compound & space group & case & measured & theory & remark & result \\
\hline
face-centered cubic Ag & - & - & - & LDA & - & electronic density of states near the Fermi level (within about 0.4 eV) 0.270 states/eV per atom \\
C54 TiSi2 & Fddd & at 4 GPa & TiSi2 (Fddd): resistivity = 18 μΩ cm (bulk material, depends strongly on preparation) & PBEsol & - & intrinsic resistivity at 300 K 10 μΩ cm \\
ordered Zr$_{0.5}$Ti$_{0.5}$Si$_{2}$ & #38 & - & - & r2SCAN & - & atomic volume 15 A^3/atom \\
SrDyRh$_{2}$ & #225 & - & - & PBE & - & theoretical density 8.82 g/cm³; E$_{hull}$ (compound itself excluded from the hull) 180 meV per atom; DOS at the Fermi level 0.44 per eV per atom \\
W3MoO12 & Pmm2 & - & - & PET-OMat-S (machine-learned potential) & - & atomic volume 14 A^3/atom \\
Fe2Al3S7 & P1 & - & - & HSE06 & - & calculated minimum direct band gap 2.57 eV \\
TaRe$_{2}$ & #194 & - & - & r2SCAN & - & theoretical density 18.85 g/cm³; cohesive energy (E$_{coh}$) 7.85 eV atom⁻¹; DOS at the Fermi level 1.09 per eV per atom \\
Mg3Si2O5(OH)4 & P63cm & - & - & r2SCAN+rVV10 & - & magnetization M 0.0 μ_B/atom \\
Na$_{2}$MgSn & #194 & - & - & r2SCAN+rVV10 & - & theoretical density 2.88 g/cm³; E$_{hull}$ (compound itself excluded from the hull) -35 meV per atom; cohesive energy (E$_{coh}$) 2.17 eV atom⁻¹ \\
Hg$_{3}$I & #189 & - & - & r2SCAN+rVV10 & - & heat of formation 0.0 eV atom⁻¹ \\
Mn$_{3}$AgC & #221 & - & - & r2SCAN & - & theoretical density 7.01 g/cm³; cohesive energy (E$_{coh}$) 4.07 eV atom⁻¹; DOS at the Fermi level 0.305 per eV per atom \\
AuVCl$_{6}$ & #2 & - & - & r2SCAN+rVV10 & - & theoretical density 4.22 g/cm³; E$_{hull}$ (compound itself excluded from the hull) 47 meV per atom; cohesive energy (E$_{coh}$) 3.10 eV atom⁻¹ \\
KPd2Sb2 & I4/mmm & - & - & r2SCAN & - & width of the hyperbolic energy window 0.00 eV; C*$_{ab}$ 13; lightness index L* 75; colour coordinate a* 0.00; b* value 13; minimum ħω_p over polarizations 2.85 eV \\
LuZrSb & #139 & - & - & r2SCAN+rVV10 & - & theoretical density 8.93 g/cm³; cohesive energy (E$_{coh}$) 5.32 eV atom⁻¹; DOS at the Fermi level 0.89 per eV per atom \\
ordered TlCl$_{0.5}$I$_{0.5}$ & #38 & free-standing 2D crystal, 3 layers & - & rev-vdW-DF2 & - & cleavage energy 0.3 J m⁻² \\
zinc-blende GaP & - & - & volume = 20.24 Å³/atom (diffraction) & r2SCAN+D4 & - & atomic volume 20 A^3/atom \\
CuHf$_{2}$Se$_{4}$Br & #164 & - & - & a calculation of effective masses (r2SCAN on HSE06+D3's structure, without spin-orbit coupling) & - & average hole effective mass 4.73 m_0; electron density-of-states effective mass 2.15 m_0; minimum directional electron effective mass 0.40 m_0; energy separation to the next conduction band at the CBM 0.05 eV; hole density-of-states effective mass 6.25 m_0; effective hole mass m$_{h}$* along the direction of smallest mass 3.77 m_0 \\
cubic perovskite KOsO$_{3}$ & - & - & - & r2SCAN & - & theoretical density 7.81 g/cm³; E$_{hull}$ (compound itself excluded from the hull) 43 meV per atom; cohesive energy (E$_{coh}$) 4.93 eV atom⁻¹ \\
U$_{5}$Ge$_{4}$ & #193 & - & - & r2SCAN & - & calculated band gap E$_{g}$ 0.0 eV \\
B1 YSe & - & - & - & PBEsol & - & θ$_{D}$ from elastic constants 280.1 K \\
LiH & #225 & - & bulk modulus = 34.8 GPa (polycrystal, 298 K, isothermal, 7Li isotope, Born-Mayer fit, static compression) & PBEsol & - & incompressibility 38 GPa \\
Hf3AuO & Pm-3m & - & - & PBE & - & magnetization M 0.0 μ_B/atom \\
La$_{6}$Pd$_{13}$Cd$_{4}$ & #229 & - & - & r2SCAN & - & heat of formation -0.8 eV atom⁻¹ \\
NaCaCr$_{2}$O$_{6}$ & #7 & - & - & r2SCAN+U & - & theoretical density 3.88 g/cm³; E$_{hull}$ (compound itself excluded from the hull) 156 meV per atom \\
Ga & #64 & -1% uniaxial strain along [100] & Ga (Cmce): a = 4.523, b = 7.661, c = 4.524 Å (diffraction, on the paper's own axes) & PBEsol & doubtful: the k-mesh, or the interpolation on it, may be too coarse & unit cell dimension a 4.482 Å; b lattice parameter 7.585 Å; lattice parameter c 4.481 Å \\
CsPt$_{4}$Sb$_{2}$ & #139 & - & - & r2SCAN+rVV10 & - & heat of formation -0.1 eV atom⁻¹ \\
SrMgSi & #187 & - & - & r2SCAN & - & θ$_{D}$ from elastic constants 330.8 K \\
InGa$_{2}$As$_{3}$ & #119 & - & - & PET-MAD-S 1.6 (machine-learned potential) & - & incompressibility 60 GPa \\
Na2PtSe2 & Cmc21 & - & - & r2SCAN, of the electrons alone & - & linear birefringence 0.904; index of refraction 2.584 \\
MgHg$_{2}$ZnS$_{4}$ & #115 & - & - & HSE06 & - & calculated band gap E$_{g}$ 1.8 eV \\
D022 HfAl3 & I4/mmm & - & - & r2SCAN & - & heat of formation -0.4 eV atom⁻¹ \\
LiLaSiO$_{4}$ & #9 & - & - & r2SCAN & - & E$_{hull}$ (compound itself excluded from the hull) -1 meV per atom \\